Calculated properties

compound	space group	functional	atomic volume [Å³/atom]	measured
Ru2RhPt	P4mm, No. 99	DFT-PBEsol	13.8	-
NaIrSn4	I4/mcm	DFT-r2SCAN	24.6	-
SrP2N4	I-4, No. 82	DFT-r2SCAN	12.9	-
Ge2Sn	I41/amd, No. 141	GFN1-xTB (tight binding)	26.7	-
MoAlB MAB phase	Cmcm, No. 63	DFT (LDA)	11.2	volume 11.61 Å³/atom (diffraction)
CsBi	P4/mmm, No. 123	DFT-r2SCAN	40.7	-
lead(II) oxide	Pmn21, No. 31	optB86b-vdW	19.0	PbO (P4/nmm): volume 19.64 Å³/atom (diffraction)
MgCuIn	F-43m, No. 216	DFT-r2SCAN	20.0	-
In3Sn4P3S4	P1, No. 1	r²SCAN+rVV10	24.9	-
Al3PSb2	P3m1, No. 156	TPSS	26.6	-
Mg3PN	R-3c, No. 167	r²SCAN+rVV10	14.2	-
Hg3AsS4Cl	R3m	r²SCAN+rVV10	26.3	-